{"formula": "AuPdSrGe2", "sg": "I-4m2, tetragonal", "xc": "r2SCAN", "theoretical band-gap energy [eV]": 0.0}
{"formula": "ScLiC", "sg": "F-43m, cubic", "xc": "SCAN", "theoretical band-gap energy [eV]": 1.2}
{"formula": "SrYGe3", "sg": "Cmcm", "xc": "r2SCAN", "theoretical band-gap energy [eV]": 0.0}
{"formula": "Y5Ti3N8", "sg": "R-3m", "case": "+1.6% uniaxial strain along [1-100], other dimensions held", "xc": "r²SCAN+SOC", "theoretical band-gap energy [eV]": 0.0}
{"formula": "AgCr3Se8", "sg": "C2/m, monoclinic", "case": "ferromagnetic (010) planes stacked antiferromagnetically", "xc": "HSEsol", "theoretical band-gap energy [eV]": 0.0}
{"formula": "Nd4Al2O9", "sg": "P21/c", "xc": "GW (G₀W₀@r²SCAN)", "remark": "4f levels left out", "theoretical band-gap energy [eV]": 6.3}
{"formula": "TcZrBa2O6", "sg": "Fm-3m, cubic", "xc": "HSE06", "theoretical band-gap energy [eV]": 2.2}
{"formula": "Rh4LaGe6", "sg": "I-42m, tetragonal", "xc": "r2SCAN", "theoretical band-gap energy [eV]": 0.0}
{"formula": "In4ZnPd", "sg": "P4/mmm, tetragonal", "xc": "HSE06", "theoretical band-gap energy [eV]": 0.0}
{"formula": "CsGeF5", "sg": "Imma", "xc": "HSE06", "theoretical band-gap energy [eV]": 7.9}
{"formula": "RbK2LaBr6", "sg": "R3", "xc": "LDA", "theoretical band-gap energy [eV]": 4.3}
{"formula": "CrNiCuO4", "sg": "Imma, orthorhombic", "xc": "HSE06", "theoretical band-gap energy [eV]": 0.0}
{"formula": "TeBr", "sg": "C2/m, monoclinic", "case": "[010], [100] shear strain component = +3.38%", "xc": "HSE06@PBE", "theoretical band-gap energy [eV]": 1.4}
{"formula": "Ga2CdGeAs4", "sg": "I-42m, tetragonal", "xc": "HSE06", "theoretical band-gap energy [eV]": 0.8}
{"formula": "K5OIBr2", "sg": "Immm", "xc": "r²SCAN+rVV10", "theoretical band-gap energy [eV]": 1.7}
{"formula": "scheelite-type WPbO4", "case": "using the r²SCAN-relaxed structure", "xc": "r²SCAN's gap plus its shift to 300 K, by r²SCAN's harmonic phonons, and in part a learned potential's expansion of a structure that it relaxed and DFT didn't", "theoretical band-gap energy [eV]": 3.1, "measured": "optical gap = 4.3 eV (exciton peak from polarized reflectivity)"}
{"formula": "NpPd2Cs2Te4", "sg": "C2/m, monoclinic", "xc": "r²SCAN+rVV10", "theoretical band-gap energy [eV]": 0.0}
{"formula": "WN2", "sg": "Fd-3m, cubic", "xc": "sX-LDA", "theoretical band-gap energy [eV]": 1.0}
{"formula": "HgMgSe2", "sg": "Pmn21, orthorhombic", "xc": "r²SCAN+rVV10", "theoretical band-gap energy [eV]": 0.9}
{"formula": "VGaO4", "sg": "Cmcm, orthorhombic", "case": "[100] axis strained uniaxially by -0.75%", "xc": "HSE06", "theoretical band-gap energy [eV]": 4.9}
{"formula": "ZnNaRbSe2", "sg": "C2/c, monoclinic", "xc": "PBEsol", "theoretical band-gap energy [eV]": 1.8}
{"formula": "Fe2AgLiS4", "sg": "Pc, monoclinic", "xc": "HSE06", "theoretical band-gap energy [eV]": 2.1}
{"formula": "SnInAg", "sg": "P63mc, hexagonal", "xc": "HSE06", "theoretical band-gap energy [eV]": 0.0}
{"formula": "UCs2O4", "sg": "I4/mmm, tetragonal", "case": "(001) biaxial strain, ε = +1.5%", "xc": "PBE0+SOC", "remark": "doubtful: the k-points may have missed a band edge, or a crossing of bands", "theoretical band-gap energy [eV]": 3.9}
{"formula": "sillimanite (Al2SiO5)", "sg": "Pnma", "xc": "HSE06", "theoretical band-gap energy [eV]": 7.1, "measured": "band gap = 9.1 eV (single crystal, XPS valence edge plus core-level electron energy loss onset)"}
{"formula": "Mg3NSb", "sg": "Pm-3m, cubic", "xc": "LDA", "theoretical band-gap energy [eV]": 0.8, "measured": "Mg3NSb (Pm-3m): smallest direct gap = 1.3 eV (film, 295 K, optical absorption onset)"}
{"formula": "In2MgO4", "sg": "Pnma, orthorhombic", "xc": "HSE06", "theoretical band-gap energy [eV]": 3.0}
{"formula": "Al3PdRh2Zr3", "sg": "P-62m, hexagonal", "xc": "r2SCAN", "theoretical band-gap energy [eV]": 0.0}
{"formula": "C4F6", "sg": "R-3m, rhombohedral", "case": "(0001) biaxial strain, ε = +3%", "xc": "TASK", "theoretical band-gap energy [eV]": 7.2}
{"formula": "ZrAu2Te3", "sg": "P21/m, monoclinic", "xc": "HSE06", "theoretical band-gap energy [eV]": 0.0}
{"formula": "CaCs2ICl3", "sg": "Immm, orthorhombic", "xc": "WC", "theoretical band-gap energy [eV]": 4.6}
{"formula": "SrZnB2O5", "sg": "C2", "xc": "GW (G₀W₀@r²SCAN)", "theoretical band-gap energy [eV]": 6.3}